DFT results

compound, space group, case, functional, remark, top optical phonon [cm⁻¹], experiment
V8ZnMg3O16, C2, -, r²SCAN+U, without LO-TO splitting, 676, -
Zn3Be2Se5, R3m, -, GGA-PBEsol, without LO-TO splitting, 543, -
ordered Hf0.2Ti0.8Se2, P-3m1, -, rVV10, without LO-TO splitting, 285, -
Mg3P2, P-3m1, -, GGA-PBEsol, without LO-TO splitting, 339, -
Cu2Ti3, I4/mmm, -, GGA-PBEsol, without LO-TO splitting, 298, -
Ruddlesden–Popper Ti2Sr3O7, I4/mmm, "+1.6% biaxial strain parallel to (001), zero out-of-plane strain", GGA-PBEsol, without LO-TO splitting, 674, -
wurtzite InN, -, +2.25% (0001) biaxial strain, WC, without LO-TO splitting, 541, "InN (F-43m): highest zone-centre phonon 457 cm⁻¹ (film, Raman scattering)"
In2MnZr6, P-62m, -, r²SCAN, without LO-TO splitting, 228, -
Ga2AuAgS4, I-4, -, r²SCAN, has imaginary modes; without LO-TO splitting, 357, -
nickeline (NiAs), P6_3/mmc, +2.25% (0001) biaxial strain, GGA-PBEsol, without LO-TO splitting, 318, -
InAl4P5, R3m, at 1.5 GPa, r²SCAN, without LO-TO splitting, 485, -
Hg2Mg2S3Se, P3m1, -, HSE, without LO-TO splitting, 361, -
LaTa2Ru3, P4/mmm, -, PET-OMAD-S (machine-learned potential), without LO-TO splitting, 219, -
AlZrSr2O6, Fm-3m, -, GGA-PBEsol, without LO-TO splitting, 789, -
ZrHfSe2Te2, Cm, -3% (100) biaxial strain, r²SCAN+D3(BJ), without LO-TO splitting, 243, -
Ag2CuSr3As3, R32, pressure: 4 GPa, r²SCAN, without LO-TO splitting, 240, -